hybrid DFT (HSE06) predicts that KSn(SO4)F (P-1) has a calculated direct gap Eg^dir of 5.01 eV. hybrid DFT (HSE06) gives SrHfN2 (P4/nmm) a calculated direct gap Eg^dir of 2.65 eV, a ρ_calc of 7.33 g/cm^3 and a decomposition energy ΔEd (compound minus competing phases) of -92 meV per atom. HSE06+D3 predicts that SbAs (P63mc) has a calculated direct gap Eg^dir of 1.32 eV, a calculated SOC-corrected band gap of 0.51 eV, a ρ_calc of 4.99 g/cm^3 and a decomposition energy ΔEd (compound minus competing phases) of 210 meV per atom. Measurements on SbAs (R3m) find a band gap of 0 eV (metallic, no gap). Measurements on SbAs (hexagonal, R-3m) find a density of 6 g/cm³ (298 K). r²SCAN+rVV10 gives K4CuO2Br2 (Ibam) a calculated direct gap Eg^dir of 1.07 eV.